Computed values

1. Ba$_2$YCu$_2$F$_{11}$ (P3$_2$, no. 145): hybrid DFT (HSE06) calculated smallest direct band-gap energy E$_g$,dir 4.91 eV
2. BaSr$_2$Ge$_3$O$_9$ (P-1, no. 2): DFT (r2SCAN) elastic stiffness C44 29.8 GPa, elastic stiffness C55 25.2 GPa, elastic stiffness C66 34.3 GPa, elastic stiffness C14 -2.8 GPa, elastic stiffness C15 5.9 GPa, elastic stiffness C16 -4.8 GPa
3. scheelite-type yttrium arsenate: DFT (r2SCAN) one-dimensional r.m.s. amplitude of vibration of yttrium atoms at 298 K 0.063 Å, one-dimensional r.m.s. amplitude of vibration of arsenic atoms at 298 K 0.057 Å, one-dimensional r.m.s. amplitude of vibration of oxygen atoms at 298 K 0.077 Å
4. ordered SrCd$_2$Al$_{0.5}$In$_{0.5}$Si (C2, no. 5), at a pressure of 1 GPa: DFT (PBEsol) frequency of the lowest Γ-point optical mode (negative values denote imaginary frequencies) 49.65 cm⁻¹
5. non-crystalline Hf-Ta-Ba-O (cation ratio Hf:Ta:Ba = 61:31:8): r2SCAN+rVV10 (remark: a learned potential made the glass) optical dielectric constant 4.27, static relative permittivity 18.0
6. LaRhC$_2$(001) slab (P4$_1$, no. 76), La termination above C: DFT (r2SCAN) electron work function 2.2 eV
7. InGa$_3$Al$_2$P$_6$ (Pmm2, no. 25): r2SCAN+D4+SOC (remark: doubtful: it includes the strain energy of another functional's geometry) ΔH$_f$ -0.6 eV atom⁻¹
8. RuCuBi2O6 (R3): optPBE-vdW (remark: not the ground state; doubtful) V/N 14 Å^3/atom
9. CsN$_2$H$_5$S$_2$O$_6$ (P2$_1$2$_1$2$_1$, no. 19): r2SCAN+rVV10 V/N 12 Å^3/atom; vs experimental value: volume = 12.69 Å³/atom (295 K, diffraction)
10. ordered Hf$_2$In$_{0.5}$Ga$_{0.5}$ (Cmmm, no. 65): rSCAN electronic DOS in a window of about ±0.2 eV centered on the Fermi energy 0.365 states/eV per atom
11. VNi$_4$Ir (C2/m, no. 12): DFT (r2SCAN) principal component of the electric field gradient at the vanadium site -1.11 ×10²¹ V/m², (V$_{xx}$ − V$_{yy}$)/V$_{zz}$ at the V site 0.23, V NQCC (absolute value) 1.40 MHz, highest ν$_{NQR}$(V) 0.299 MHz
12. K$_2$NiP$_2$ (Cmcm, no. 63): r2SCAN shifted to the HSE06 gap calculated absorption edge offset above E$_g$ 0.27 eV, direct optical absorption onset E$_{onset}$ at 10 μm⁻¹ 2.42 eV, absorption coefficient at 589 nm from direct transitions 0.51 per μm, limiting efficiency of a 0.5-micrometre-thick solar cell based on the direct absorption spectrum 18.4 %
13. Ba2OTe (P4/nmm), at 300 K: r2SCAN+rVV10 lattice thermal conductivity (k$_L$) 3.0 W/(m K), k$_L$ (no isotope scattering) 3.0 W/(m K), κ$_{lat}$ (grain size 100 nm) 2.4 W/(m K), lattice component of thermal diffusivity 2.4 mm²/s, C$_V$ per unit volume 1.24 MJ/(m³ K), heat-capacity-weighted anharmonic phonon linewidth as a percentage of frequency 2.8
14. AgPtAsO$_6$ (P-31c, no. 163): DFT (r2SCAN) B/G ratio 3.42, speed of longitudinal sound waves 4.68 km/s, v$_t$ 2.15 km/s, average elastic wave velocity v$_m$ 2.42 km/s, Debye temp. 321 K, theoretical minimum κ$_L$ 0.99 W/(m K)
15. SrCaZnP$_2$ (Cmc2$_1$, no. 36): DFT (r2SCAN) mean atoms-in-molecules (AIM) basin volume for Sr 19.4 Å³, mean atoms-in-molecules (AIM) basin volume for Ca 15.0 Å³, mean atoms-in-molecules (AIM) basin volume for Zn 16.7 Å³, mean atoms-in-molecules (AIM) basin volume for P 35.7 Å³
16. Mg$_2$GeS$_4$ (Pnma, no. 62), Ge on the Mg site, position 4a, x/a = 0, y/b = 0, z/c = 0: r2SCAN with HSE06 band edges (remark: further charges may be stable) zero-phonon line for electron capture in charge state +1 2.13 eV, Franck–Condon shift for electron capture at charge +1 0.50 eV, average phonon energy for electron capture in charge state +1 35 meV, Huang–Rhys factor (lower bound) for electron capture in the +1 charge state 14.1, classical CC-diagram barrier to nonradiative electron trapping by a defect of charge +1 1.33 eV, emission peak energy for radiative electron capture in charge state +1 1.63 eV